First-principles data

Crystal; Symmetry; Case; measured; Theory; Remark; Result
LaPbTlSe₆; I422; -; -; HSE06; -; calculated minimum direct band gap 1.53 eV
delta′-niobium nitride; P6₃/mmc; -; NbN (Fm-3m): plasma energy 9.15 eV (film, Drude-Lorentz fit to a published dielectric function), plasma energy 7.17 eV (film, 295 K, Drude-Lorentz fit to published optical spectra); r²SCAN; -; "density of states within about 0.2 eV of the Fermi energy 0.174 states/eV per atom; mean carrier speed at the Fermi energy 4.574 10⁵ m/s; direction-averaged ωp 3.104 eV; bare in-plane plasma frequency ωp,ab 2.915 eV; intraband plasma frequency ωp (E ∥ c) 3.451 eV; ρ × λ (directional average) 25.03 10⁻¹⁶ Ω m²"
Al4As3N; P-43m; -; -; PBEsol; doubtful; density of states within about 0.4 eV of the Fermi energy 0.077 states/eV per atom
SnPb₂IF₅; Cm; -; -; r2SCAN+rVV10; -; static k value 37.6
GdTiVB6; Pmma; -; -; PBE; -; "crystallographic density Dx 6.16 g/cm^3; decomposition energy (negative if stable) 10 meV per atom; crystal binding energy relative to isolated atoms 6.56 eV/atom; density of states at the Fermi energy 0.17 per eV per atom"
LaThAl4; P6/mmm; -; -; r²SCAN; -; "crystallographic density Dx 5.41 g/cm^3; crystal binding energy relative to isolated atoms 4.55 eV/atom; density of states at the Fermi energy 0.448 per eV per atom"
FeNa₂O₃; C2; -; -; r²SCAN; -; "crystallographic density Dx 3.93 g/cm^3; crystal binding energy relative to isolated atoms 4.21 eV/atom"
Fe₁₀B₃; C2/c; j: 0.77, double counting: fixed, kelvin: 600; -; PBEsol+DMFT at 600 K with J = 0.77 eV and a fixed double counting; -; relative DMFT spectral weight of the magnetic ions at the poorer gap edge (taken as 0 for no gap or a gap set by a wide band) 0.0 %
Ti2HfCN2; I4/mmm; -; -; r²SCAN; -; average volume per atom 10.6 Å3/atom
Pt₆CsP₂; I4/mmm; -; -; r²SCAN; -; calculated Eg 0.00 eV
ordered BaMg₀.₅Cd₁.₅; R-3m; -; -; r2SCAN+rVV10; -; "crystallographic density Dx 5.81 g/cm^3; crystal binding energy relative to isolated atoms 1.98 eV/atom; density of states at the Fermi energy 1.057 per eV per atom"
hafnium indium carbide MAX phase; -; -; -; PBEsol; -; "ωln 19.0 meV; λ × mean-squared phonon energy 155 meV²"
AcPdSi3; I4mm; -; -; r²SCAN; -; E_form -0.68 eV/atom
Ni₃Rb₂S₄; Fmmm; -; -; r2SCAN+rVV10; -; "crystallographic density Dx 4.06 g/cm^3; decomposition energy (negative if stable) -79 meV per atom; crystal binding energy relative to isolated atoms 4.07 eV/atom"
Ti7C4O4; P3m1; -; -; r2SCAN+rVV10; -; plasma frequency anisotropy (ωp,max − ωp,min) 4.09 eV
TaCaRbO₄; R-3; -; -; r²SCAN; -; "high-frequency dielectric constant 2.61; lowest Γ-point optical vibrational wavenumber 54 cm^-1; highest phonon frequency at Γ with the non-analytical term correction 871 cm^-1"
(100) WNbSi₄ surface; C2/m; d_slab = 16.1 Å; -; rev-vdW-DF2; -; workfunction 4.43 eV
LaGeSi; I41md; -; -; r²SCAN; -; "crystallographic density Dx 5.77 g/cm^3; decomposition energy (negative if stable) 33 meV per atom; crystal binding energy relative to isolated atoms 4.86 eV/atom; density of states at the Fermi energy 0.48 per eV per atom"
BAs, doped with 10^19.43 cm⁻³ Be, grown at 775 °C with anion share 0 and 10^−3 bar of hydrogen, annealed at 575 °C; -; -; -; VASP (PBEsol with hybrid band edges); -; "log₁₀ of the hole density in cm⁻³ 19.43; acceptor energy level 0.0474 eV; compensating charge density (log10 of the value in cm⁻³) 12.06; dopant supersaturation 0.235 eV"
wurtzite zinc sulfide; P6₃mc; (0001)-plane biaxial strain: -3%; -; PBEsol; -; lattice strain Δd/d0 of the (0001) planes 2.010 %
rock-salt zinc selenide; -; -; -; PBEsol; doubtful; density of states within about 0.2 eV of the Fermi energy 0.284 states/eV per atom
CsCl-type ZnY; -; -; -; rVV10; -; "density of states within about 0.2 eV of the Fermi energy 1.170 states/eV per atom; mean carrier speed at the Fermi energy 2.941 10⁵ m/s; direction-averaged ωp 4.163 eV; ρ × λ (directional average) 10.38 10⁻¹⁶ Ω m²"
HfK₂I₆; R-3; -; -; r2SCAN+rVV10; -; magnetic moment 0.00 Bohr magnetons per atom
ordered Ta₀.₅Nb₀.₅Mo; Fm-3m; at the lattice parameters of TaWMo₂; -; PBEsol; -; elastic Debye temperature θD 384.4 K
Th3Rh2B2C3; I4/mmm; -; -; r²SCAN; -; magnetic moment 0.00 Bohr magnetons per atom
AuLi₃Se₂; P4₂/mcm; -; -; r²SCAN; -; magnetic moment 0.00 Bohr magnetons per atom
CrScF₆; R-3; -; -; r2SCAN+U; -; "crystallographic density Dx 3.26 g/cm^3; decomposition energy (negative if stable) -3 meV per atom"
CuSe₆Cl₂; P-1; -; -; r2SCAN+rVV10; -; magnetic moment 0.00 Bohr magnetons per atom
α-quartz SiO2; P3221; +1% biaxial strain in the (0001) plane; unstrained SiO2 (P3121): volume 12.58 Å³/atom (diffraction); LAK; -; average volume per atom 12.7 Å3/atom
CuNa₆F₈; P-6m2; -; -; r²SCAN; -; "crystallographic density Dx 3.13 g/cm^3; crystal binding energy relative to isolated atoms 3.86 eV/atom"
Au₃CsS₂; P-3m1; -; -; PBEsol; -; lowest optical-branch frequency at the BZ center (negative for an imaginary mode) 41.33 cm^-1
ordered Sc₀.₅In₀.₅N; P4/nmm; -; -; r²SCAN; -; electron effective mass m* 0.35 m_e